Calculated properties

Crystal & Symmetry & Theory & Result & experiment \\
\hline
Hf3Zn7Al2 & R-3m & r²SCAN & shear modulus 74.1 GPa; Young's modulus 184 GPa; Poisson ratio 0.24; density 9.17 g/cm³; hydrostatic bulk modulus 118 GPa; universal anisotropy index 0.04 & - \\
W₂LaCaO₇ & C2/c, #15 & r2SCAN+U & shear modulus 87 GPa; Young's modulus 224 GPa & - \\
Cu$_6$Zn$_2$Ge & P$\bar{1}$ & r²SCAN & shear modulus 33.8 GPa; Young's modulus 93.9 GPa; Poisson ratio 0.39; density 8.76 g/cm³; hydrostatic bulk modulus 139 GPa; universal anisotropy index 7.1 & - \\
Cs$_3$Ca$_2$F$_7$ & I4/mmm & r²SCAN & shear modulus 20 GPa; Young's modulus 52 GPa & - \\
KZr$_3$O$_2$N$_2$ & P6$_3$mc & PBEsol & shear modulus 96 GPa; Young's modulus 241 GPa & - \\
MnFe3B3 & Pnma & r²SCAN & shear modulus 162 GPa; Young's modulus 396 GPa & - \\
Cs$_2$Cu$_3$ZrF$_{12}$ & R$\bar{3}$m & r²SCAN & shear modulus 19.5 GPa; Young's modulus 50.2 GPa; Poisson ratio 0.29; density 4.26 g/cm³; hydrostatic bulk modulus 38.3 GPa; universal anisotropy index 0.49 & - \\
TiV2W5 & I4/mmm & r²SCAN & shear modulus 68.3 GPa; Young's modulus 188 GPa; Poisson ratio 0.38; density 14.7 g/cm³; hydrostatic bulk modulus 258 GPa; universal anisotropy index 0.27 & - \\
Cu$_2$CoF$_6$ & Cc & r2SCAN+U & shear modulus 23.1 GPa; Young's modulus 61.3 GPa; Poisson ratio 0.33; density 4.70 g/cm³; hydrostatic bulk modulus 49.5 GPa; universal anisotropy index 2.1 & - \\
BaGd$_2$PdO$_5$ & P4/mbm & r²SCAN & shear modulus 65 GPa; Young's modulus 170 GPa & - \\
BaCu$_{11}$ & I4$_1$/amd & r²SCAN & shear modulus 40 GPa; Young's modulus 106 GPa & - \\
Ti$_3$TaFe$_8$ & R3m & r²SCAN & shear modulus 99.2 GPa; Young's modulus 246 GPa; Poisson ratio 0.24; density 8.04 g/cm³; hydrostatic bulk modulus 159 GPa; universal anisotropy index 0.17 & - \\
1T-TiSeS & - & r2SCAN+rVV10 & shear modulus 26.6 GPa; Young's modulus 65.0 GPa; Poisson ratio 0.22; density 4.25 g/cm³; hydrostatic bulk modulus 32.3 GPa; universal anisotropy index 3.1 & - \\
La$_4$AsPTe$_2$ & P2/m & r2SCAN+rVV10 & shear modulus 37.4 GPa; Young's modulus 94.7 GPa; Poisson ratio 0.27; density 6.14 g/cm³; hydrostatic bulk modulus 67.2 GPa; universal anisotropy index 1.6 & - \\
C12H8N2O4Zn & Fdd2 & r2SCAN+rVV10 & shear modulus 7.9 GPa; Young's modulus 20.5 GPa; Poisson ratio 0.29; density 1.87 g/cm³; hydrostatic bulk modulus 13.8 GPa; universal anisotropy index 4.6 & - \\
La3RuTe2 & I4/mmm & r2SCAN+rVV10 & shear modulus 25.8 GPa; Young's modulus 66.6 GPa; Poisson ratio 0.29; density 6.76 g/cm³; hydrostatic bulk modulus 53.2 GPa; universal anisotropy index 1.5 & - \\
Fe$_3$Ga$_2$Si$_3$ & P$\bar{1}$ & r²SCAN & shear modulus 118 GPa; Young's modulus 283 GPa; Poisson ratio 0.20; density 6.67 g/cm³; hydrostatic bulk modulus 155 GPa; universal anisotropy index 0.14 & - \\
ZrTi$_3$N$_4$ & Cmmm & r²SCAN & shear modulus 182 GPa; Young's modulus 449 GPa; Poisson ratio 0.23; density 5.94 g/cm³; hydrostatic bulk modulus 282 GPa; universal anisotropy index 0.16 & - \\
Na$_2$SbAsSe$_4$ & P$\bar{1}$ & r2SCAN+rVV10 & shear modulus 12 GPa; Young's modulus 29 GPa & - \\
Sr2ZnBiAs & P21/m & r2SCAN+rVV10 & shear modulus 18.5 GPa; Young's modulus 47.1 GPa; Poisson ratio 0.27; density 5.53 g/cm³; hydrostatic bulk modulus 32.6 GPa; universal anisotropy index 1.2 & - \\
Y5Zn2Sb & I4/mcm & r²SCAN & shear modulus 35.3 GPa; Young's modulus 88.8 GPa; Poisson ratio 0.26; density 5.52 g/cm³; hydrostatic bulk modulus 60.7 GPa; universal anisotropy index 0.46 & - \\
CoSc$_7$I$_{12}$ & R$\bar{3}$ & r2SCAN+rVV10 & shear modulus 16.2 GPa; Young's modulus 39.3 GPa; Poisson ratio 0.22; density 4.87 g/cm³; hydrostatic bulk modulus 23.0 GPa; universal anisotropy index 0.25 & - \\
Y$_2$Fe$_2$Si$_2$C & C2/m & PBEsol & shear modulus 87 GPa; Young's modulus 217 GPa & - \\
ZrTi3As2 & I4mm & r²SCAN & shear modulus 71.4 GPa; Young's modulus 184 GPa; Poisson ratio 0.29; density 6.31 g/cm³; hydrostatic bulk modulus 143 GPa; universal anisotropy index 0.59 & - \\
Cr$_2$ZrO$_8$ & Pmn2$_1$ & r²SCAN & shear modulus 15.7 GPa; Young's modulus 39.7 GPa; Poisson ratio 0.27; density 2.81 g/cm³; hydrostatic bulk modulus 19.6 GPa; universal anisotropy index 9.3 & - \\
hcp rhenium & P6$_3$/mmc & r²SCAN & shear modulus 182 GPa; Young's modulus 472 GPa; Poisson ratio 0.30; density 21 g/cm³; hydrostatic bulk modulus 388 GPa; universal anisotropy index 0.13 & shear modulus 178.6 GPa, Young's modulus 460 GPa (hcp, 293 K), Poisson's ratio 0.296 (polycrystal, 293 K), density 21 g/cm³ (hexagonal, 293.15 K), bulk modulus 350 GPa (hcp, 298 K, X-ray diffraction compression) \\
RuB2-type osmium diboride & - & r²SCAN & shear modulus 180 GPa; Young's modulus 456 GPa; Poisson ratio 0.27; density 12.8 g/cm³; hydrostatic bulk modulus 322 GPa; universal anisotropy index 0.86 & Young's modulus 410 GPa (polycrystal, nanoindentation), density 12.83 g/cm³ (orthorhombic, theoretical density), bulk modulus 365 GPa \\
BaAuZn & P6$_3$/mmc & r²SCAN & shear modulus 10.1 GPa; Young's modulus 28.2 GPa; Poisson ratio 0.39; density 7.94 g/cm³; hydrostatic bulk modulus 41.4 GPa; universal anisotropy index 0.56 & - \\
Ta$_{15}$C$_{13}$ & C2/m & r²SCAN & shear modulus 189 GPa; Young's modulus 467 GPa & - \\
C$_{11}$H$_{11}$ClO$_3$ & P2$_1$ & r2SCAN+rVV10 & shear modulus 4.0 GPa; Young's modulus 10.7 GPa; Poisson ratio 0.34; density 1.47 g/cm³; hydrostatic bulk modulus 10.5 GPa; universal anisotropy index 5.6 & - \\
Y$_2$Ir$_3$CuAl$_4$ & P$\bar{4}$m2 & r²SCAN & shear modulus 28.8 GPa; Young's modulus 80.8 GPa; Poisson ratio 0.40; density 8.72 g/cm³; hydrostatic bulk modulus 135 GPa; universal anisotropy index 1.0 & - \\
Cd$_2$TeS & P$\bar{4}$m2 & r2SCAN+rVV10 & shear modulus 14.1 GPa; Young's modulus 38.8 GPa; Poisson ratio 0.37; density 5.40 g/cm³; hydrostatic bulk modulus 51.1 GPa; universal anisotropy index 0.99 & - \\